In experiments on VC0.5 (alloy, orthorhombic, Pbcn), the Sommerfeld coefficient is 2.27 mJ/(mol K²). CV₂ (P-3m1, #164) was studied in PBEsol+DMFT, where its electronic specific-heat coefficient γ equals 3.111 mJ/(mol K²).
Pd₉MnMg₂ (P4/mmm, #123) was studied in r2SCAN, where its E_above_hull equals 7 meV atom⁻¹, its cohesive energy per atom equals 4.06 eV atom⁻¹, its DOS at EF equals 0.93 per eV per atom, its unenhanced Sommerfeld coefficient γ equals 26.3 mJ/(mol K²) and its crystallographic density Dx equals 9.75 g cm⁻³.
CdCa₂O₃ (P-3m1, #164) was studied in r2SCAN, where its lowest zone-center optical phonon frequency (negative if imaginary) equals 111.8 cm-1, its mean coefficient of linear thermal expansion at room temperature equals 11.07 ppm/°C, its α⊥c(300 K) equals 10.44 ppm/°C, its linear thermal expansivity along c at room temperature equals 12.32 ppm/°C, its Grüneisen constant γ at room temperature equals 1.617 and its CP(T = 300 K) equals 129.42 J/(mol K).
Within r2SCAN, ZnK₃H₅ (I4/mcm, #140) is found to have a Cv (T = 50 K) of 52.2 J/(mol K), a Cv (T = 100 K) of 90.0 J/(mol K), a Cv (T = 200 K) of 124.2 J/(mol K), a Cv (T = 298 K) of 148.5 J/(mol K), a Cv (T = 600 K) of 189.0 J/(mol K) and a Cv (T = 1000 K) of 207.9 J/(mol K).
TiZr₃Hf₄O₄ (Cm, #8) was studied in PBEsol+DMFT, where its electronic specific-heat coefficient γ equals 8.12 mJ/(mol K²).
Cr₃KSe₃ (P6₃/m, #176) was studied in r2SCAN, where its Cv (T = 50 K) equals 56.0 J/(mol K), its Cv (T = 100 K) equals 115.5 J/(mol K), its Cv (T = 200 K) equals 154.7 J/(mol K), its Cv (T = 298 K) equals 165.2 J/(mol K), its Cv (T = 600 K) equals 172.2 J/(mol K) and its Cv (T = 1000 K) equals 173.6 J/(mol K).
IrCr₇ (I4/mmm, #139) was studied in PBEsol+DMFT, where its electronic specific-heat coefficient γ equals 43.168 mJ/(mol K²).
CuV₃ (Cmmm, #65) was studied in r2SCAN, where its E_above_hull equals 8 meV atom⁻¹, its cohesive energy per atom equals 4.47 eV atom⁻¹, its DOS at EF equals 0.86 per eV per atom, its unenhanced Sommerfeld coefficient γ equals 8.08 mJ/(mol K²) and its crystallographic density Dx equals 7.04 g cm⁻³.
ScMg2TiCu4 (P4/mmm) was studied in r2SCAN, where its E_above_hull equals 32 meV atom⁻¹, its cohesive energy per atom equals 3.61 eV atom⁻¹, its DOS at EF equals 0.65 per eV per atom, its unenhanced Sommerfeld coefficient γ equals 12.24 mJ/(mol K²) and its crystallographic density Dx equals 5.41 g cm⁻³.
Within r2SCAN, TiIrGa2 (Cmcm) is found to have an E_above_hull of 111 meV atom⁻¹, a cohesive energy per atom of 4.94 eV atom⁻¹, a DOS at EF of 0.41 per eV per atom, an unenhanced Sommerfeld coefficient γ of 3.92 mJ/(mol K²), a crystallographic density Dx of 10.13 g cm⁻³ and a formation energy with SOC of -0.565 eV atom⁻¹.
Np₃Se₄ (I-43d, #220) was studied in r2SCAN, where its E_above_hull equals 16 meV atom⁻¹, its cohesive energy per atom equals 5.22 eV atom⁻¹, its DOS at EF equals 0.45 per eV per atom, its unenhanced Sommerfeld coefficient γ equals 7.49 mJ/(mol K²), its crystallographic density Dx equals 9.72 g cm⁻³ and its formation energy with SOC equals -1.804 eV atom⁻¹.
ThCe₂Rb₃S₆ (C2/m, #12) was studied in r²SCAN+rVV10, where its E_above_hull equals 19 meV atom⁻¹, its cohesive energy per atom equals 5.06 eV atom⁻¹, its DOS at EF equals 0.62 per eV per atom, its unenhanced Sommerfeld coefficient γ equals 17.4 mJ/(mol K²), its crystallographic density Dx equals 4.55 g cm⁻³ and its formation energy with SOC equals -2.060 eV atom⁻¹.
VCr3Mn4 (Pmmm) was studied in r2SCAN, where its E_above_hull equals 0.0 meV atom⁻¹, its cohesive energy per atom equals 3.57 eV atom⁻¹, its DOS at EF equals 0.44 per eV per atom, its unenhanced Sommerfeld coefficient γ equals 8.24 mJ/(mol K²) and its crystallographic density Dx equals 6.35 g cm⁻³.
Experimentally, CoS2 (Pa-3) has a standard entropy of 74.79 J/(mol K) (298.15 K, evaluated table of thermochemical data). CoS₂ (Pa-3, #205) was studied in r2SCAN, where its lattice vibrational entropy at 50 K equals 1.8 J/(mol K), its lattice vibrational entropy at 100 K equals 12.6 J/(mol K), its lattice vibrational entropy at 200 K equals 41.7 J/(mol K), its lattice vibrational entropy at 298 K equals 66.0 J/(mol K), its lattice vibrational entropy at 600 K equals 114.3 J/(mol K) and its lattice vibrational entropy at 1000 K equals 151.8 J/(mol K).
Sc4AgAlSi4 (P4/m) was studied in a learned potential, harmonic, on a structure that the potential relaxed and DFT didn't, where its edge ratio ν_high/ν_low of the lowest-lying vibrational band gap predicted by an ML potential (1 for a gapless spectrum) equals 1.17, its vibrational zero-point energy calculated with a machine learning force field equals 44.5 meV atom⁻¹ and its MLIP vibrational entropy S_vib at 298 K equals 252 J/(mol K).
Within r²SCAN+rVV10, FeLa (R-3m, #166) is found to have an E_above_hull of 224 meV atom⁻¹, a cohesive energy per atom of 4.35 eV atom⁻¹, a DOS at EF of 0.89 per eV per atom, an unenhanced Sommerfeld coefficient γ of 4.18 mJ/(mol K²) and a crystallographic density Dx of 6.64 g cm⁻³.
Experiment gives NiSO4 (Cmcm) a standard entropy of 92 J/(mol K) (298.15 K). Within r²SCAN+U+rVV10, NiSO₄ (P2₁/m, #11) is found to have a lattice vibrational entropy at 50 K of 6.6 J/(mol K), a lattice vibrational entropy at 100 K of 24.6 J/(mol K), a lattice vibrational entropy at 200 K of 64.2 J/(mol K), a lattice vibrational entropy at 298 K of 98.4 J/(mol K), a lattice vibrational entropy at 600 K of 178.2 J/(mol K) and a lattice vibrational entropy at 1000 K of 247.2 J/(mol K).
IrCu2Zn5 (I4/mmm) was studied in r2SCAN, where its E_above_hull equals 20 meV atom⁻¹, its cohesive energy per atom equals 2.97 eV atom⁻¹, its DOS at EF equals 0.26 per eV per atom, its unenhanced Sommerfeld coefficient γ equals 4.88 mJ/(mol K²), its crystallographic density Dx equals 10.31 g cm⁻³ and its formation energy with SOC equals -0.177 eV atom⁻¹.
Al₃CoO₆ (R3, #146) was studied in r²SCAN+U, where its lattice vibrational entropy at 50 K equals 1 J/(mol K), its lattice vibrational entropy at 100 K equals 10 J/(mol K), its lattice vibrational entropy at 200 K equals 52 J/(mol K), its lattice vibrational entropy at 298 K equals 105 J/(mol K), its lattice vibrational entropy at 600 K equals 240 J/(mol K) and its lattice vibrational entropy at 1000 K equals 358 J/(mol K).
Within r2SCAN, AgCuMg₂ (P4/mmm, #123) is found to have an E_above_hull of 45 meV atom⁻¹, a cohesive energy per atom of 2.66 eV atom⁻¹, a DOS at EF of 0.28 per eV per atom, an unenhanced Sommerfeld coefficient γ of 2.64 mJ/(mol K²) and a crystallographic density Dx of 5.48 g cm⁻³.
Within r2SCAN, Bi₂Pd₃S₂ (I2₁3, #199) is found to have an E_above_hull of 0.0 meV atom⁻¹, a cohesive energy per atom of 3.64 eV atom⁻¹, a DOS at EF of 0.22 per eV per atom, an unenhanced Sommerfeld coefficient γ of 3.57 mJ/(mol K²), a crystallographic density Dx of 9.02 g cm⁻³ and a formation energy with SOC of -0.361 eV atom⁻¹.
BiAlS (C2/m) was studied in r²SCAN+rVV10, where its E_above_hull equals 70 meV atom⁻¹, its cohesive energy per atom equals 3.75 eV atom⁻¹, its DOS at EF equals 0.07 per eV per atom, its unenhanced Sommerfeld coefficient γ equals 0.54 mJ/(mol K²), its crystallographic density Dx equals 5.28 g cm⁻³ and its formation energy with SOC equals -0.605 eV atom⁻¹.
InBiAg₂S₄ (Pmn2₁, #31) was studied in r²SCAN+rVV10, where its Cv (T = 50 K) equals 82.4 J/(mol K), its Cv (T = 100 K) equals 131.2 J/(mol K), its Cv (T = 200 K) equals 174.4 J/(mol K), its Cv (T = 298 K) equals 187.2 J/(mol K), its Cv (T = 600 K) equals 196.0 J/(mol K) and its Cv (T = 1000 K) equals 198.4 J/(mol K).
In experiments on SeO2 (P42/mbc), the heat capacity is 58 J/(mol K). SeO2 (P42/mbc) was studied in r²SCAN+rVV10, quasi-harmonic to first order, at constant pressure, with the electrons' part, if any, where its heat capacity at constant pressure at room temperature (r2SCAN) equals 57.9 J/(mol K).